LaPtGe (P-6m2) by DFT-r2SCAN → energy above hull 27 meV/atom, cohesive energy 5.68 eV/atom, states at Fermi level 0.69 per eV per atom, unenhanced Sommerfeld coefficient 4.89 mJ/(mol K²), density 9.80 g/cm³, formation energy with spin-orbit coupling -1.168 eV/atom; vs experiment: LaPtGe (I41md): Sommerfeld coefficient 7.11 mJ/(mol K²) (from 3.2 to 7.7 K, by heat capacity, on a polycrystal)
Mg4In2Sn3 (P-1) by DFT-r2SCAN → energy above hull 115 meV/atom, cohesive energy 2.44 eV/atom, states at Fermi level 0.38 per eV per atom, unenhanced Sommerfeld coefficient 8.10 mJ/(mol K²), density 5.31 g/cm³, formation energy with spin-orbit coupling -0.058 eV/atom
Sr2Pt3Ga4Sn (P-4m2) by DFT-r2SCAN → energy above hull 38 meV/atom, cohesive energy 4.33 eV/atom, states at Fermi level 0.46 per eV per atom, unenhanced Sommerfeld coefficient 10.9 mJ/(mol K²), density 9.30 g/cm³, formation energy with spin-orbit coupling -0.786 eV/atom
TiNiPdCu (I-4m2) by DFT-r2SCAN → energy above hull 35 meV/atom, cohesive energy 4.74 eV/atom, states at Fermi level 0.43 per eV per atom, unenhanced Sommerfeld coefficient 4.08 mJ/(mol K²), density 8.86 g/cm³
YMnCuSi2 (I-4m2) by DFT-r2SCAN → energy above hull 22 meV/atom, cohesive energy 4.72 eV/atom, states at Fermi level 0.47 per eV per atom, unenhanced Sommerfeld coefficient 5.55 mJ/(mol K²), density 5.38 g/cm³
η-W3Fe3N by DFT-r2SCAN → energy above hull 92 meV/atom, cohesive energy 6.14 eV/atom, states at Fermi level 0.75 per eV per atom, unenhanced Sommerfeld coefficient 12.32 mJ/(mol K²), density 14.13 g/cm³, formation energy with spin-orbit coupling -0.031 eV/atom
YCu3Au2 (P6/mmm) by DFT-r2SCAN → energy above hull 84 meV/atom, cohesive energy 4.15 eV/atom, states at Fermi level 0.39 per eV per atom, unenhanced Sommerfeld coefficient 5.46 mJ/(mol K²), density 11.09 g/cm³, formation energy with spin-orbit coupling -0.396 eV/atom
BaGa2Al2 (I4/mmm) by DFT-r2SCAN → energy above hull 0.0 meV/atom, cohesive energy 3.42 eV/atom, states at Fermi level 0.25 per eV per atom, unenhanced Sommerfeld coefficient 2.95 mJ/(mol K²), density 4.89 g/cm³
NiRhCuGe (F-43m) by DFT-r2SCAN → energy above hull 79 meV/atom, cohesive energy 4.71 eV/atom, states at Fermi level 0.65 per eV per atom, unenhanced Sommerfeld coefficient 6.12 mJ/(mol K²), density 10.03 g/cm³
Cu3Rh3Se8 (R-3m) by DFT-r2SCAN → energy above hull 29 meV/atom, cohesive energy 3.83 eV/atom, states at Fermi level 0.80 per eV per atom, unenhanced Sommerfeld coefficient 26.3 mJ/(mol K²), density 6.88 g/cm³
Ni4Rh3 (I4/mmm) by DFT-r2SCAN → energy above hull 39 meV/atom, cohesive energy 4.95 eV/atom, states at Fermi level 0.99 per eV per atom, unenhanced Sommerfeld coefficient 16.38 mJ/(mol K²), density 10.6 g/cm³
Ti9O2N4 (P-3c1) by DFT-r2SCAN → energy above hull 42 meV/atom, cohesive energy 6.31 eV/atom, states at Fermi level 0.42 per eV per atom, unenhanced Sommerfeld coefficient 14.8 mJ/(mol K²), density 5.17 g/cm³